r²SCAN+U predicts that As2Fe2H2O10Pb (C2/m) (at 300 K) has a phonon frequency at which cumulative κ_lat reaches 50% of the total of 55 1/cm and a phonon frequency at which cumulative κ_lat reaches 90% of the total of 259 1/cm.
r²SCAN gives TaAlCu4 (F-43m) an average DOS within approximately ±0.2 eV of the Fermi level of 0.842 states/eV per atom.
As measured, Bi2Nb2O9Pb (Cmc21) has an optical gap of 2.88 eV (at an unstated temperature, by diffuse reflectance, on a powder). HSE06 gives ferroelectric Bi2Nb2O9Pb a calculated smallest valence-to-conduction band separation at the same k-point of 3.85 eV and a calculated electronic band gap Eg with SOC included of 3.30 eV.
r²SCAN gives CrFeIrPt (Pmm2) (1 + 1 superlattice) (remark: not the ground state) a mass density of 14.55 g/cm3, a nearest-neighbor distance averaged over all atoms of 2.639 Å, a unit-cell edge length a of 4.424 Å, a cell parameter along the b axis of 5.606 Å, a lattice constant c of 4.555 Å and an average distance from Ir to its 12 nearest neighbors of 2.711 Å.
r²SCAN+rVV10 gives C2H5LiS (P21/c) an E above hull of 265 meV per atom, a crystal binding energy relative to isolated atoms of 3.70 eV/atom and a mass density of 1.18 g/cm3.
r²SCAN+rVV10 gives CaScBi2 (R-3m) a volume of 30 A^3/atom.
r²SCAN gives MgHg3Te4 (P-4m2) a volume of 35 A^3/atom.
r²SCAN predicts that Mo3Ta (Immm) has an EPC constant λ of 0.24, a partial λ of the lowest three phonon branches relative to λ_tot of 26 %, a superconducting transition temperature of 0.00 K, an anisotropic Tc of 0.00 K, a renormalized Sommerfeld coefficient γ0(1 + λep) of 4.9 mJ/(K² mol of formula units) and an electronic density of states N(EF) for both spin directions of 0.42 per eV per atom.
DD-r²SCANH predicts that NaAl2S3I (Cm) (-0.75% biaxial strain in the (001) plane) has a calculated minimum direct energy gap of 4.637 eV.
r²SCAN gives Sr2ZrPbO6 (R3) (remark: doubtful) an average electronic part of the relative permittivity of 4.528, a zero-frequency electronic refractive index (directional average) of 2.128 and a birefringence Δn (ne − no) of -0.035.
r²SCAN+rVV10 predicts that KNaCeSe3 (P21/m) has a K 3p PDOS per atom integrated over occupied states of 6.0, a DOS-weighted average of E − E_VBM over occupied K 3p states of -12.87 eV, a Ce 5d PDOS per atom integrated over occupied states of 2.1, a Ce 4f PDOS per atom integrated over occupied states of 1.0, a DOS-weighted average of E − E_VBM over occupied Ce 4f states of -0.66 eV and a Se 4p PDOS per atom integrated over occupied states of 4.7.
r²SCAN and r²SCAN+rVV10 gives rhombohedral CsGeCl3 (R3m) (remark: signs depend on the cell's orientation) an optical-phonon contribution to the Pockels tensor element r51 of -17.8 pm/V, an optical-phonon contribution to the Pockels tensor element r33 of -10.6 pm/V, an optical-phonon contribution to the Pockels tensor element r22 of 11.2 pm/V and an optical-phonon contribution to the Pockels tensor element r13 of -8.45 pm/V.
PBEsol gives C4Si3Ti (P-4m2) (at 8 GPa) a lowest q = 0 optical phonon frequency ν_opt (minus sign if imaginary) of 170.5 1/cm, a κl,avg (300 K) of 117.5 W/(m·K), a κL (⊥ c, 300 K) of 151.4 W/(m·K), a lattice thermal conductivity κL along c at 300 K of 49.64 W/(m·K) and an isotopically pure lattice thermal conductivity κ_pure at 300 K, averaged over x, y and z of 131.4 W/(m·K).
PBEsol gives Al4In2P3Sb3 (P3m1) (-2% biaxial strain in the (11-20) plane) a lowest q = 0 optical phonon frequency ν_opt (minus sign if imaginary) of 23.16 1/cm.
r²SCAN+rVV10 gives HgCdS2 (P-4m2) a formation energy per atom of -0.5 eV/atom.
r²SCAN gives BBaCuS3 (C2/m) a pressure derivative of the band gap of -67.0 meV/GPa, a calculated volumetric deformation potential of the energy gap of 2.08 eV, a calculated V(∂Eg^dir/∂V) of 1.36 eV and a bulk modulus of elasticity of 31.0 GPa.
r²SCAN+rVV10 gives C6H8AgBrN2 (P21/c) a minimum N–H interatomic distance of 1.02 Å, a minimum C–H interatomic distance of 1.08 Å, a minimum C–N interatomic distance of 1.34 Å, a C–C nearest-neighbor distance of 1.38 Å, a minimum Ag–N interatomic distance of 2.27 Å and a minimum H–Br interatomic distance of 2.44 Å.
r²SCAN+rVV10 shifted to the HSE06 gap predicts that F2H5N2Sc (P21/c) has a long-wavelength limit of the optical refractive index n∞ of 1.58, an electronic contribution to the dielectric constant of 2.50, a refractive index at a wavelength of 589 nm of 1.59, a Δn(λ → ∞) of 0.018, a Δn at 589 nm of 0.020 and an Abbe coefficient of 59.
PBEsol gives Cs2I5In2K (C2/m) a formation energy per atom of -1.2 eV/atom.
r²SCAN+U predicts that F6Mn3S2Si (C2) has an E above hull of 60 meV per atom and a mass density of 3.61 g/cm3.
r²SCAN gives thiospinel CuTi2S4 (Fd-3m) an electric field gradient asymmetry η at the sulfur nucleus of 0.00, a magnitude of the S quadrupole coupling constant of 3.07 MHz and a highest nuclear quadrupole resonance frequency of sulfur of 1.53 MHz.
r²SCAN predicts that F4NpO2Rb2 (C2/m) has a formation energy per atom of -3.2 eV/atom.
r²SCAN predicts that WC-type TeZr (at 600 K) has a median mean free path of heat-carrying phonons of 24 nm, a median vg of heat-carrying phonons of 2.5 km s⁻¹ and a median heat-carrier lifetime of 8.8 ps.
r²SCAN+U gives BiLi4NiO6 (C2) a volume of 9 A^3/atom.
r²SCAN gives B9Cr2P13 (P3m1) a mass density of 3.38 g/cm3, an energy relative to competing phases of 43 meV per atom, a crystal binding energy relative to isolated atoms of 4.87 eV/atom and a DOS at EF of 0.05 per eV per atom.
r²SCAN+U gives Co2O(PO4) (C2/c) a ⟨q_Bader⟩(Co) of 1.63 e, a ⟨q_Bader⟩(P) of 3.90 e and a ⟨q_Bader⟩(O) of -1.43 e.
r²SCAN+U gives CuGd3O6 (Cmc21) a volume of 14 A^3/atom.
r²SCAN with HSE06 band edges gives a Sb substitutional on Se in pyrite-type MgSe2 (in the growth that favours it most) a ΔHf (EF = E_VBM + Eg/2) of 2.55 eV.
r²SCAN gives Co9Nb2V (P4/mmm) a mean V spin magnetic moment including the spin polarization it induces of 1.12 Bohr magnetons.
r²SCAN predicts that F6PdRu (R-3) (remark: without LO-TO splitting) has a highest Γ-point phonon frequency of 573 1/cm.
PBEsol+D3 predicts that a (10-10) slab of BeSTe2Zn2 (P63mc) (10.4 Å film) has a surface EA of 3.8 eV.
r²SCAN gives AuCuF5 (P-1) an E above hull of 0.0 meV per atom, a crystal binding energy relative to isolated atoms of 3.14 eV/atom, a mass density of 6.16 g/cm3 and a SOC-corrected formation energy of -1.486 eV/atom.